DFT results

ScU3O6(OH)6 (R-3, no. 148); r2SCAN+U; shear modulus 44 GPa; Young's modulus 105 GPa
antifluorite diberyllium boride (Fm-3m, no. 225); r²SCAN; volume 8.0 Å³/atom; vs measured: volume = 8.49 Å³/atom (diffraction)
half-Heusler LiZnAs (F-43m), -2% biaxial strain in the (001) plane; TPSS; volume 16.9 Å³/atom
ordered Mg0.75Cd0.25 (P63/mmc, no. 194); SCAN; volume 20.9 Å³/atom
YZn2Ga6P8 (R-3m, no. 166); PBEsol, at 300 K with vibrations; volume at 300 K with vibrations by PBEsol 20.05 Å³ per atom
LiSi2P5 (C2/m, no. 12), temperature: 300; r2SCAN+rVV10; lattice thermal conductivity in its best direction at 300 K by the Boltzmann equation in r2SCAN 32.95 W/(m K); lattice thermal conductivity in r2SCAN with dispersion forces at 300 K in the worst direction 2.44 W/(m K); ratio of the lattice thermal conductivity in r2SCAN with dispersion forces at 300 K in the best direction to that in the worst 13.5; mean lattice thermal conductivity with one isotope of each element at 300 K by the Boltzmann equation in r2SCAN 14.05 W/(m K); mean width of the phonons, as a share of their frequency, in r2SCAN with dispersion forces at 300 K 1.2 %; share of the lattice thermal conductivity that is tunnelling between modes at 300 K by the Boltzmann equation in r2SCAN 1 %
SnSb2Te4 (R3m, no. 160); r2SCAN+rVV10; density 6.34 g/cm³; energy above competing phases 8 meV/atom; cohesive energy 2.89 eV/atom; states at Fermi level 0.02 per eV per atom; vs measured: SnSb2Te4 (trigonal, R-3m): density = 6.493 g/cm³ (calculated from lattice parameters)
LaCr12B6 (R-3m, no. 166), double counting: fixed, kelvin: 600; PBEsol+DMFT at 600 K with a fixed double counting; magnetic ions' share of the states at the poorer edge of the gap by DMFT, taken as 0 if there is no gap or a wide band sets it 0.0 %
CaRu4B4 (P42/n, no. 86); PBE; shear modulus 81 GPa; Young's modulus 216 GPa
Pd4Ge (I4/m, no. 87); PBE; density 10.83 g/cm³; energy above competing phases 35 meV/atom; cohesive energy 4.05 eV/atom; states at Fermi level 0.42 per eV per atom
O3-lithium cobalt dioxide, biaxial ε∥ = -3%, (10-10) plane; HSE06; theoretical band gap 4.15 eV
CaCoC2H (Amm2, no. 38); r²SCAN; net moment 0.00 μB/atom